the study of adsorption in HSE06 (starting from r2SCAN's structures) run on Ta3Si2 (P4/mbm), (211) surface finished: HSE06 ΔE_ads(H) = -1.09 eV, HSE06 ΔE_ads(S) = -3.14 eV, HSE06 adsorption energy difference ΔE_H* − ΔE_S* = 2.05 eV
DFT (r2SCAN) run on ordered BeSn0.5Si0.5P2 (I-4) finished: largest linear electro-optic coefficient = 1.26 pm/V, maximum electro-optic figure of merit n³r = 36.2 pm/V, highest n³r normalized by the relative permittivity in the field direction = 3.29 pm/V
the RPA on the bulk modulus (on r2SCAN's orbitals) run on ordered InSb0.5P0.5 (I-42d) finished: random phase approximation (RPA) bulk modulus B = 57 GPa
MACE-MPA-0 (machine-learned potential) run on FeIr2Mg3 (P4/mmm) (remark: not the ground state) finished: frequency of the lowest Γ-point optical mode (negative values denote imaginary frequencies) = 77.26 cm^-1
r2SCAN+rVV10 run on V2O5 (C2/m), temp. 600 K finished: frequency at 50% cumulative lattice thermal conductivity = 87 cm^-1, frequency at 90% cumulative lattice thermal conductivity = 583 cm^-1
DFT-LDA run on ordered GaTe0.5Se0.5 (R3m) finished: calculated energy gap = 0.24 eV; vs expt.: GaTe0.5Se0.5 (alloy, monoclinic, C2/m): band gap = 1.8 eV (nanostructure, photoluminescence)
r2SCAN + spin-orbit coupling run on SrLaTa2O3N3 (P1) finished: ratio of electrical conductivity to relaxation time at 900 K without doping = 0.0025 ×10¹⁸ per Ω m s
DFT (r2SCAN) run on Rb2PdPoO6 (P-3m1) finished: electron band mass = 1.90 mₑ
DFT (r2SCAN) run on Sr2Pd5Ag12 (R-3m) finished: interband contribution to ε_2 at 0.5 eV = 74, interband contribution to ε_2 at 0.75 eV = 34, interband contribution to ε_2 at 1 eV = 23, interband contribution to ε_2 at 1.25 eV = 19, interband contribution to ε_2 at 1.5 eV = 15, interband contribution to ε_2 at 2 eV = 10
DFT (r2SCAN) run on Ba5MnN5 (C2/m) finished: ΔE_hull = 0.0 meV/atom, atomization energy per atom = 4.20 eV atom⁻¹, mass per unit volume = 4.97 g/cm^3
DFT (r2SCAN) run on Rb2LaZn3F12 (R-3m) finished: atomic volume = 15.1 Å³ per atom
DFT (r2SCAN) run on Sr2PdTeO6 (C2/m) finished: average Bader volume of Sr = 16.3 Å³, average Bader volume of Pd = 17.1 Å³, average Bader volume of Te = 8.7 Å³, average Bader volume of O = 13.3 Å³
r2SCAN+U, scaled to measurement run on CdI2-type MgI2 (P-3m1) finished: r2SCAN+U-derived photon energy of Mn(II) emission = 1.84 eV
SCAN run on TiSiC2 (P-4m2), +2.4% uniaxial strain along [100], other dimensions held finished: E_strain = 7.161 meV/atom, uniaxial normal stress (compression negative) = 8.286 GPa
DFT (r2SCAN) run on MgNi2Si2 (I4/mmm), (103) surface, spin-restricted finished: work function Φ = 4.45 eV
r2SCAN+D3(BJ) run on LiCoCl3 (Cmc21), spin-restricted finished: lattice parameter along the a axis = 3.565 Å, lattice constant b = 18.84 Å, unit-cell parameter c = 5.947 Å, mass per unit volume = 2.865 g/cm^3, mean nearest-neighbour distance = 2.213 Å
DFT (r2SCAN) run on SrLa2Rh2 (C2/m) finished: principal component of the electric field gradient at the strontium site = 6.77 ×10²¹ V/m², quadrupole asymmetry parameter for strontium = 0.75, magnitude of e²qQ/h at the Sr site = 50.0 MHz, highest Sr NQR frequency = 7.93 MHz
DFT (r2SCAN) run on Hf2N (Pnnm), (100) surface, terminated by a half layer of N, with Hf beneath finished: work function Φ = 4.67 eV
DFT (r2SCAN) run on PdPtBi (C2/m) finished: N(E_F) = 0.45 per eV per atom
r2SCAN+rVV10 run on RbHgSb (P63/mmc) finished: nearest-neighbour Hg–Sb distance = 2.79 Å, nearest-neighbour Rb–Hg distance = 3.86 Å
r2SCAN+rVV10 run on Ca3Pt (Cmcm) finished: nearest-neighbour Ca–Pt distance = 2.93 Å
r2SCAN, against HSE06's band edges run on InS (Pnnm), iron-for-indium substitution finished: E_C − E_D = 1.77 eV, acceptor ionization energy = 1.20 eV, energy separation between the deepest defect level and the nearest band edge = 1.00 eV
r2SCAN+rVV10 run on C15H14N2O3 (C2/c) finished: nearest-neighbour C–H distance = 1.08 Å, nearest-neighbour C–O distance = 1.21 Å, C–C nearest-neighbor distance = 1.33 Å, nearest-neighbour C–N distance = 1.40 Å
hybrid DFT (HSE06) run on monoclinic CsCoPO4 finished: calculated energy gap = 4.97 eV